First-principles data

1. Mn2BiSb (space group P63/mmc): r2SCAN calculated band gap 0.00 eV
2. cubic Rb2MnF6 (rubidium manganese fluoride) (space group Fm-3m, #225): r2SCAN+U+rVV10 V/N 16.2 A^3/atom [expt.: volume = 16.64 Å³/atom (diffraction)]
3. orthorhombic K2PdO2 (potassium palladium oxide) (space group Immm, #71): HSE06 calculated band gap 3.35 eV
4. Hf2Ge (space group I4/mcm): SCAN N(E) within ~0.2 eV of E_F 0.369 states/eV per atom